| Formula | Symmetry | System | Theory | gap in the paramagnetic DMFT spectral function [eV] | DMFT mass enhancement 1/Z | DMFT Sommerfeld coefficient per mole of formula units [mJ/(mol K²)] | max. long-lived local moment mz (DMFT, PM phase) [Bohr magnetons] | Maximum root-mean-square z component of the instantaneous local moment in DMFT [Bohr magnetons] | lab value |
|---|---|---|---|---|---|---|---|---|---|
| LaNiO3 | Pm-3m | j: 0.3, double counting: following, kelvin: 600 | PBEsol+DMFT at 600 K with J = 0.3 eV, paramagnetic | 0.0 | 1.7 | 5.1 | 0.3 | 1.17 | LaNiO3 (R-3c): Sommerfeld coefficient 11.7 mJ/(mol K²) (on a single crystal); LaNiO3 (phase not stated): band gap 0 eV (metallic, no gap) |